DFT results

Q: What does PBE0 give for NaO2Y (P6_3/mmc, No. 194)?
A: The calculated bandgap energy is 4.03 eV.

Task: estimate the DFT (r2SCAN) result for LaYO3 (P-3m1) (+2% uniaxial strain along [0001]).
Answer: calculated bandgap energy 4.50 eV

Task: estimate the hybrid DFT (HSE06) result for double perovskite Ba2NiO6W.
Answer: calculated bandgap energy 4.50 eV
As measured, it has a band gap of 3.2 eV (powder, UV-visible diffuse reflectance).

Q: What does DFT (r2SCAN) give for Cu2PdZn3 (P4/mmm, No. 123)?
A: The calculated bandgap energy is 0.00 eV.

Q: What does hybrid DFT (HSE06) give for C13H9BF2N2S (Cc, No. 9)?
A: The calculated bandgap energy is 2.31 eV.

Task: estimate the DFT-PBEsol result for a (10-10)-oriented surface of InNi3 (P6_3/mmc, No. 194) (9.1 Å film).
Answer: calculated bandgap energy 0.00 eV
Measurements on bulk InNi3 (P63/mmc) find a band gap of 0 eV (a metal, no gap).

Task: estimate the optPBE-vdW result for ordered ZrIn0.5Al0.5 (I4/mmm, No. 139).
Answer: calculated bandgap energy 0.00 eV

Task: estimate the rSCAN result for Al7CoCu4 (Cmm2, No. 35) (at 4 GPa).
Answer: calculated bandgap energy 0.00 eV

Task: estimate the HSE06@PBE result for CNRbS (Pbcm, No. 57) (on the lattice of KCNS).
Answer: calculated bandgap energy 5.10 eV

Q: What does hybrid DFT (HSE06) give for Li4HfS4 (C2/m)?
A: The calculated bandgap energy is 2.32 eV.

Task: estimate the r²SCAN+rVV10 result for CuK5O2Te (P4/mmm, No. 123).
Answer: calculated bandgap energy 1.34 eV

Task: estimate the hybrid DFT (HSE06) result for FFeK2S2 (P-3m1, No. 164).
Answer: calculated bandgap energy 1.97 eV

Task: estimate the HSE03 result for CoMn2Sn (F-43m, No. 216) (+2.4% uniaxial strain along [111]).
Answer: calculated bandgap energy 0.00 eV

Task: estimate the DFT (r2SCAN) result for PbEuF7 (P21).
Answer: calculated bandgap energy 0.87 eV

Task: estimate the hybrid DFT (HSE06) result for Mo5Ta3 (R32, No. 155).
Answer: calculated bandgap energy 0.00 eV

Task: estimate the DFT (r2SCAN) result for Ga6ScZr2 (P6/mmm, No. 191).
Answer: calculated bandgap energy 0.00 eV

Task: estimate the hybrid DFT (HSE06) result for AlCdTi6Zn4 (C2/m, No. 12).
Answer: calculated bandgap energy 0.00 eV

Q: What does GW (G0W0 from HSE06) give for Rb2MgIBr3 (Immm)?
A: The calculated bandgap energy is 5.99 eV.

Q: What does hybrid DFT (HSE06) give for Mn3Cl7F (Cm)?
A: The calculated bandgap energy is 0.99 eV.

Q: What does hybrid DFT (HSE06) give for NpO6Ta (C2/m, No. 12)?
A: The calculated bandgap energy is 2.51 eV.

Task: estimate the DFT (r2SCAN) result for CSn (R-3m, No. 166) (on the lattice of GeC).
Answer: calculated bandgap energy 0.00 eV

Q: What does hybrid DFT (HSE06) give for Na3As-type Na3P?
A: The calculated bandgap energy is 1.10 eV.

Task: estimate the hybrid DFT (HSE06) result for AsF6Fe (R-3, No. 148) (remark: not the ground state).
Answer: calculated bandgap energy 2.66 eV

Task: estimate the hybrid DFT (HSE06) result for O3W (P-3c1, No. 165).
Answer: calculated bandgap energy 3.29 eV
In the lab, O3W (P21/c) shows a band gap of 2.7 eV (n-type).

Q: What does hybrid DFT (HSE06) give for Ge2Y (P6/mmm, No. 191) (on the lattice of YSi2)?
A: The calculated bandgap energy is 0.00 eV.
As measured, unstrained Ge2Y (phase not stated) has a band gap of 0 eV (a metal, no gap).

Q: What does r²SCAN+U give for mullite-type Al2Bi2Fe2O9?
A: The calculated bandgap energy is 2.68 eV.

Q: What does r²SCAN+rVV10 give for BaGa2GeSe6 (P1)?
A: The calculated bandgap energy is 2.25 eV.
Measurements on BaGa2GeSe6 (R3) find a band gap of 2.81 eV.

Task: estimate the hybrid DFT (HSE06) result for BaLiP (P-6m2, No. 187).
Answer: calculated bandgap energy 1.36 eV

Task: estimate the DFT (r2SCAN) result for CoH6NaZn (P312, No. 149).
Answer: calculated bandgap energy 1.89 eV

Q: What does hybrid DFT (HSE06) give for Mn2O5P (P-1, No. 2)?
A: The calculated bandgap energy is 2.24 eV.

Q: What does DFT (r2SCAN) give for MgSe2Te4Zn5 (P3m1, No. 156) (+2.4% biaxial strain in the (0001) plane, other dimensions held)?
A: The calculated bandgap energy is 1.23 eV.

Q: What does sX-LDA give for Al2Bi2Se5 (P-3m1)?
A: The calculated bandgap energy is 0.00 eV.